First-principles data

PtSSe (P3m1, trigonal) by DFT-HSE06 → calculated energy band gap 0.6 eV
Pd2ScSi (Cmcm, orthorhombic) by DFT-r2SCAN → mean net atomic charge of Sc from Bader analysis 1.65 e, mean net atomic charge of Pd from Bader analysis -0.94 e, mean net atomic charge of Si from Bader analysis 0.23 e
F-43m InP(110) on P42/mnm RuIn3(101) by r²SCAN+rVV10 → ideal work of separation 1.50 J m-2, shortest distance across the interface 2.40 angstrom, interface dipole 0.630 eV
Ba8N2Pd (C2/m, monoclinic) by r²SCAN+rVV10 → net magnetization 0.0 μB/atom
Nb2O5 (Pmma, orthorhombic), +2% (001) biaxial strain by TASK → effective mass of electrons 0.60 m₀ [measured: Nb2O5 (α): electron mass = 4 m_e (oxygen-deficient, n-type, Seebeck effect)]
O15Pb5Ti3Zr2 (Pmm2, orthorhombic), O monovacancy, Wyckoff site 2h, x = 0.5, y = 0.1, z = 0.89, growth conditions giving the lowest defect formation energy by r²SCAN with HSE06 band edges (remark: further charges may be stable) → formation energy with the Fermi level at midgap 0.41 eV
MgTe (F-43m, cubic), Sb substituting for Te, growth conditions giving the lowest defect formation energy by r²SCAN+rVV10 with HSE06 band edges → defect formation energy ΔHD,q (q = +2, EF = EV) 0.64 eV, defect formation energy ΔHD,q (q = +1, EF = EV) 0.70 eV, defect formation energy ΔHD,q (q = 0, EF = EV) 1.27 eV, defect formation energy ΔHD,q (q = -1, EF = EV) 2.54 eV
CaCl8Np2 (C2/m, monoclinic) by r²SCAN+rVV10 shifted to the HSE06 gap → RI (long-wavelength limit) 1.85, electronic dielectric constant 3.41, index of refraction at 589 nm 1.88, long-wavelength refractive-index anisotropy 0.122, 589 nm birefringence 0.146, Abbe value 30
MnMo2Ta3 (Cmmm, orthorhombic) by DFT-r2SCAN → electric field gradient Vzz at Mn -1.43 ×10²¹ V/m², EFG asymmetry parameter η at the Mn site 0.12, size of the Mn NMR quadrupolar coupling CQ 11.4 MHz, position of the highest-frequency peak in the manganese NQR spectrum 3.41 MHz
Sc3HfZr2 (Pmmn) by DFT-r2SCAN → interband imaginary permittivity ε″ at 0.5 eV 77, interband imaginary permittivity ε″ at 0.75 eV 63, interband imaginary permittivity ε″ at 1 eV 44, interband imaginary permittivity ε″ at 1.25 eV 33, interband imaginary permittivity ε″ at 1.5 eV 24, interband imaginary permittivity ε″ at 2 eV 15
Ba2CaGe3Pd4 (P-4m2, tetragonal) by DFT-r2SCAN → compression modulus 71 GPa
Ge2K2O6Zn (C222_1, orthorhombic) by DFT-r2SCAN → effective mass of electrons 0.43 m₀
Cd2CsMg2P3 (P4mm, tetragonal) by DFT-PBEsol (remark: doubtful) → total (electronic + ionic) dielectric constant 18
Li2O2 (P-6m2) by DFT-r2SCAN → bandgap (r2SCAN, SOC not included) 2.35 eV [measured: Li2O2 (P63/mmc): optical gap = 3.0 eV (powder, 295 K, UV/Vis diffuse reflectance)]
Sr3Al2Si2 (Immm) by DFT-r2SCAN → density 3.16 g cm⁻³, energy above the lowest-energy combination of other phases -42 meV per atom, crystal binding energy relative to isolated atoms 3.61 eV per atom, total density of states (TDOS) at EF 0.27 per eV per atom
Ca3O7Ti2 (Imm2, orthorhombic) by r²SCAN-L → harmonic mean of the directional hole effective masses 1.477 m₀
C15 HfV2 by vdW-DF-cx → m_spin(V) 0.00 μ_B
MgPd (110) [Pm-3m]/PtP2 (110) [Pa-3] by r²SCAN+rVV10 (remark: this method failed a lab check: work of separation) → ideal work of separation 2.59 J m-2
Ca2Ga2TaN5 (P1), no spin by DFT-r2SCAN → density 6.41 g cm⁻³, crystal binding energy relative to isolated atoms 5.21 eV per atom
BeMgSe2 (Cm, monoclinic), T = 300 K by DFT-r2SCAN → median mean free path of heat-carrying phonons 100 nm, v_median of heat-carrying phonons 2.6 km/s, median lifetime of the phonons responsible for heat conduction 38 ps
Fm-3m HfN(100) on F-43m CdSe(110) by r²SCAN+rVV10 → shortest distance across the interface 2.77 angstrom, interface dipole -2.27 eV
stannite CdCu2SiTe4 by HSE06 + SOC → intrinsic electron or hole concentration at 600 K 7.1e+14 per cm³, intrinsic electron or hole concentration at 900 K 5e+16 per cm³
Ba2In3MgZn4 (P-4m2, tetragonal) by DFT-r2SCAN → ΔHf -0.3 eV per atom
O8P2W (C2/m, monoclinic), O monovacancy, Wyckoff position 8j (0.11, 0.26, 0.11) by r²SCAN+rVV10 with HSE06 band edges (remark: further charges may be stable) → E_ZPL (hole capture, initial charge +1) 2.25 eV, lattice reorganization energy λ (h⁺ capture, initial q = +1) 0.95 eV, average phonon energy ⟨ħω⟩ for hole trapping at a defect of charge +1 109 meV, classical energy barrier for hole capture by multiphonon emission at charge +1 0.45 eV, emission peak energy for radiative hole capture in charge state +1 1.30 eV, full width at half maximum of the emission band at 300 K for hole capture at charge +1 0.77 eV
wurtz-stannite Cu2MgS4Si, r2SCAN-optimized structure by DFT-HSE06 → calculated smallest direct gap 3.07 eV [measured: band gap = 3.2 eV (powder, UV/Vis/NIR diffuse reflectance)]
Li4SmTm3Te8 (R-3m) by r²SCAN+rVV10 shifted to the HSE06 gap → ordinary refractive index at 589 nm 3.24, n (E ∥ c, λ = 589 nm) 2.96
Ba6Hf3MgO18OsRu (Pm, monoclinic) by DFT-r2SCAN → average volume per atom 14 Å³/atom
CsAg4Pb3Cl12 (R32) by r²SCAN+rVV10 → average volume per atom 32 Å³/atom
BaZr0.25Bi0.75O3 (Pm-3m, cubic), substitutionally disordered alloy by DFT-r2SCAN → average volume per atom 16 Å³/atom
V3OF11 (Pc) by r²SCAN+U+rVV10 → energy above hull (E_hull) 2 meV per atom, density 3.46 g cm⁻³
Ba2CaP2 (P21/c) by DFT-HSE06 → calculated energy band gap 2.2 eV
CrB-type BNb by DFT-r2SCAN → one-dimensional r.m.s. amplitude of vibration of niobium atoms at 0 K 0.029 angstrom, one-dimensional r.m.s. amplitude of vibration of boron atoms at 0 K 0.054 angstrom